Computed values

HSE06 run on monoclinic BiGaTe (Cm, #8) finished: calculated least direct gap = 1.56 eV, calculated band gap with spin-orbit coupling = 0.74 eV, calculated least direct gap with spin-orbit coupling = 0.76 eV
HSE06 run on triclinic ordered GeSe0.875S0.125 (P-1, #2), Gd incorporated on the Ge sublattice, Wyckoff site 2i, x = 0.33, y = 0.73, z = 0.63 (remark: 4f levels left out) finished: transition level above valence band (+1/0) = 1.42 eV, transition level below conduction band (+1/0) = 0.01 eV
r2SCAN+rVV10 run on Tl3Ce2VSe6 (C2/m) finished: magnetisation = 0.085 T, spin polarisation at Fermi level = 26 %
r2SCAN+U run on delafossite CuCoO2 (R-3m, #166), at T = 600 K finished: median free path (heat carriers) = 48 nm, median speed (heat carriers) = 4.2 km/s, median lifetime (heat carriers) = 10 ps
PBEsol+DMFT run on Rh2CoPb (I4/mmm), +1.5% shear strain between [001] and [100] finished: largest lasting moment of a d shell in the paramagnet = 1.836 μB, largest instantaneous moment of a d shell = 1.977 μB
r2SCAN run on orthorhombic LaMnSi2 (Cmcm, #63) finished: unscreened plasma energy of free electrons = 2.39 eV, least unscreened plasma energy over polarisations = 1.79 eV, lowest plasmon = 14.78 eV, sunlight absorbed by an opaque piece = 46 %, daylight through a 10 nm film = 24 %, width of hyperbolic range = 0.00 eV
r2SCAN+rVV10 run on tetradymite-type Sb2Te2Se (R-3m) finished: calculated least direct gap = 0.19 eV [expt.: band gap = 0.34 eV (296 K, optical transmission)]
r2SCAN+rVV10 with HSE06 band edges run on monoclinic Ga2Te3 (Cc, #9), Si incorporated on the Ga sublattice, Wyckoff position 4a (0.03, 0.25, 0.5) (remark: further charges may be stable) finished: zero phonon line (hole capture at charge -1) = 0.91 eV, relaxation energy (hole capture at charge -1) = 0.67 eV
r2SCAN run on α-WB (I41/amd, #141), dilute Al dopant (remark: it replaces W; with a chemical potential of -0.41 eV for the replaced atom) finished: heat of solution from its element = 0.43 eV
r2SCAN+U run on VMoO2 (Pc) finished: net magnetic moment = 0.00 μB per atom
r2SCAN+rVV10 run on tetragonal Mg2Bi (P4/nmm, #129) finished: formation energy = -0.17 eV per atom
r2SCAN+rVV10 run on triclinic C20H34N2NiO10 (P-1, #2) finished: electrons per atom (filled shells, N 2p) = 3.5, band centre from the valence band top (filled shells, N 2p) = -5.38 eV, electrons per atom (filled shells, H 1s) = 0.6, band centre from the valence band top (filled shells, H 1s) = -6.13 eV, electrons per atom (filled shells, Ni 3d) = 8.3, band centre from the valence band top (filled shells, Ni 3d) = -1.59 eV
r2SCAN run on Ca2PtSi2 (P4/mbm) finished: interband ε2 (0.5 eV) = 11, interband ε2 (0.75 eV) = 12, interband ε2 (1 eV) = 13, interband ε2 (1.25 eV) = 15, interband ε2 (1.5 eV) = 16, interband ε2 (2 eV) = 12
r2SCAN run on tetragonal ordered W2.5Mo0.5Cr2 (P4/mmm, #123) finished: field gradient Vzz (Mo) = 3.40 ×10²¹ V/m², field gradient's asymmetry (Mo) = 0.00, quadrupole coupling size (Mo) = 1.81 MHz, highest NQR line (Mo) = 0.543 MHz
r2SCAN+rVV10 run on triclinic C16H10ClNO2 (P-1, #2) finished: volume = 10.3 Å³ per atom
HSE06 run on half-Heusler TaIrGe finished: calculated band gap = 1.61 eV [expt.: band gap = 1.64 eV (cubic half-Heusler (LiAlSi-type), ceramic, 300 K, UV-vis diffuse reflectance)]
MACE-MPA-0 (machine-learned potential) run on hexagonal DyZnSi (P-6m2, #187) finished: shear modulus (Hill average) = 63.26 GPa, Young's modulus (Hill average) = 153.7 GPa, elastic constant C11 = 200.0 GPa, elastic constant C12 = 52.66 GPa, elastic constant C13 = 47.41 GPa, elastic constant C33 = 130.1 GPa
r2SCAN+rVV10 shifted to the HSE06 gap run on monoclinic Na3La2UTe6 (C2/m, #12) finished: calculated onset above band gap = 0.06 eV, onset of direct absorption at 10 per μm = 3.33 eV, direct absorption at 589 nm = 7.2 per μm, efficiency of an ideal solar cell 0.5 μm thick by direct absorption = 30.5 %
r2SCAN+rVV10 run on R-3m KYS2(10-14)/Fm-3m NaCl(100) finished: work of separation = 0.241 J/m², shortest distance across = 2.97 Å, interface dipole = 0.0895 eV
r2SCAN+rVV10 run on orthorhombic TlAuUSe3 (Cmcm, #63) finished: energy above hull = 0.0 meV/atom, cohesive energy = 4.31 eV/atom, density = 9.17 g/cm³, formation energy with spin-orbit coupling = -0.898 eV/atom
r2SCAN run on monoclinic Na2CeCdO4 (P2/m, #10) finished: electron density of states mass = 23 m_e, effective density of conduction states at 300 K = 2.7e+21 per cm³, distance to the next conduction band = 0.20 eV, hole mass = 3.0 m_e, hole density of states mass = 9.3 m_e, effective density of valence states at 300 K = 7.1e+20 per cm³
r2SCAN run on cubic PrB6 (Pm-3m, #221) finished: shear modulus = 124 GPa, Young's modulus = 304 GPa, Poisson ratio = 0.22, density = 4.81 g/cm³, hydrostatic bulk modulus = 182 GPa, universal anisotropy index = 1.4 [expt.: density = 4.85 g/cm³ (cubic, CsCl type)]
r2SCAN with spin–orbit coupling run on tetragonal K2PtH4 (P42/mnm, #136), p-type carriers (remark: The holes are so heavy that they may hop rather than move in bands, which the calculation assumes) finished: Seebeck coefficient at 900 K (doping 1e+18 per cm³) = 858 μV/K, Seebeck coefficient at 900 K (doping 1e+19 per cm³) = 660 μV/K, Seebeck coefficient at 900 K (doping 1e+20 per cm³) = 461 μV/K, Seebeck coefficient at 900 K (doping 1e+21 per cm³) = 259 μV/K
r2SCAN run on rhombohedral Zr6AlO (R-3, #148) finished: resistivity times mean free path along worst axis = 23.8 ×10⁻¹⁶ Ω m²
WC run on cubic GaB3N4 (P-43m, #215) finished: mean electron effective mass = 0.50 electron masses
r2SCAN+rVV10 run on triclinic Au2SbSe3 (P-1, #2) finished: density = 7.36 g/cm³, energy above competing phases = 141 meV/atom, cohesive energy = 3.11 eV/atom, states at Fermi level = 0.21 per eV per atom
r2SCAN run on tetragonal TmCr4Al8 (I4/mmm, #139) finished: mean Bader charge (Tm) = 1.52 e, mean Bader charge (Cr) = -0.56 e, mean Bader charge (Al) = 0.09 e
MS-B86bl run on trigonal ordered In1.5Al0.5NP (P3m1, #156) finished: density of states within about 0.4 eV of the Fermi level = 0.065 states/eV per atom
r2SCAN+U run on LiFe5O8 (P4332), at 600 K finished: lattice thermal conductivity = 6.3 W/(m K), isotopically pure lattice thermal conductivity = 6.3 W/(m K), lattice thermal conductivity in 100 nm grains = 3.7 W/(m K), lattice thermal diffusivity = 1.7 mm²/s, isochoric heat capacity = 3.70 MJ/(m³ K), heat capacity weighted anharmonic linewidth percent of frequency = 5.3
r2SCAN run on cubic PrPdBi (F-43m, #216) finished: volume = 26.9 Å³ per atom
SevenNet-0 (machine-learned potential) run on Cd2B (P-3m1) (remark: doubtful: it relaxed to a cell whose proportions differ from the given one's by over 8%) finished: lowest optical phonon at the zone centre (negative if imaginary) = -155.6 cm⁻¹
r2SCAN+rVV10 run on B2 ScPt finished: density = 11.37 g/cm³, cohesive energy = 6.45 eV/atom, states at Fermi level = 0.54 per eV per atom